1. tetragonal Zn9Ni2Au [P4/mmm]: r2SCAN-L average volume per atom 13.6 Å³ per atom
2. hexagonal TbNiAl [P-62m]: DFT (r2SCAN) average volume per atom 18.0 Å³ per atom; vs experiment: volume 18.21 Å³/atom (diffraction)
3. rhombohedral LaFeAl4Ge2 [R-3m]: DFT-PBEsol (remark: without LO-TO splitting) highest phonon wavenumber at q = 0 (without LO–TO splitting) 333 cm-1
4. hexagonal CrNi5 [P-62m]: DFT (r2SCAN) imaginary part of the interband dielectric function at 3 eV 16, imaginary part of the interband dielectric function at 5 eV 7.6
5. monoclinic Sb2OTe2 [C2/m]: HSE06+SOC undoped Seebeck coefficient at 300 K -235 μV K⁻¹, undoped Seebeck coefficient at 600 K -156 μV K⁻¹, undoped Seebeck coefficient at 900 K -130 μV K⁻¹
6. tetragonal TaNiIrGa [I-4m2]: r2SCAN+SOC total spin magnetisation (μ₀M_spin) 0.21 T
7. orthorhombic CsTmCoS3 [Cmcm], T/K = 600: r2SCAN+rVV10 median group speed of heat-carrying modes in the direction of poorest heat conduction 1.4 km/s, median τ_ph (heat carriers, lowest-κ direction) 10 ps
8. Sc2Co3Ni [P63/mmc]: DFT (r2SCAN) Fermi-level density of states 0.54 per eV per atom
9. rhombohedral Cs2PdNp3O12 [R-3m]: DFT (r2SCAN) m_e* in the ab plane 9.5 m_0, m_e*[001] 3.7 m_0
10. orthorhombic barium zinc fluoride [Cmc21], S replacing F, Wyckoff position 4a (0, 0.08, 0.55): hybrid DFT (HSE06) (remark: further charges may be stable) ε(3+/+) − E_v 1.86 eV, E_c − ε(3+/+) 5.28 eV, ε(+/0) − E_v 2.41 eV, E_c − ε(+/0) 4.73 eV, ε(0/−) − E_v 2.95 eV, E_c − ε(0/−) 4.19 eV
11. SrCaPd5As2 [P4/mmm]: DFT (r2SCAN) reflectance at 450 nm 45 %, reflectance at 550 nm 48 %, reflectance at 633 nm 50 %, reflectance at 650 nm 50 %
12. a-In32.5Al5.3Zn2.8O59.4: r2SCAN+rVV10 (remark: a learned potential made the glass; this method failed its lab check; its conductivities tend to be low) κ_AF(600 K) 0.900 W/m·K
13. tetragonal La5NiZn4 [P4/mmm]: DFT (r2SCAN) mean La Bader volume 25.0 Å³, mean Ni Bader volume 23.9 Å³, mean Zn Bader volume 26.6 Å³
14. Ba2SeF2 [I4/mmm]: r2SCAN+rVV10 upper limit of the phonon spectrum 362 cm-1, highest Γ-point LO phonon wavenumber 362 cm-1, average phonon frequency 156 cm-1, θ_D (from mean phonon frequency) 299 K, widest phononic band gap 29 cm-1, zero-point energy 29.0 meV per atom
15. monoclinic Li4CrMoO6 [C2]: r2SCAN+U electron band mass 6.80 m_0
16. orthorhombic K2CuAs [Cmcm]: r2SCAN and r2SCAN+rVV10 clamped-ion dielectric permittivity ε(∞) 5.98, ionic permittivity 4.09, refr. index 2.45, n_max − n_min 0.542, normal-incidence reflectivity from ε_∞ 0.176, electronic polarisability 16.1 Å³ per formula unit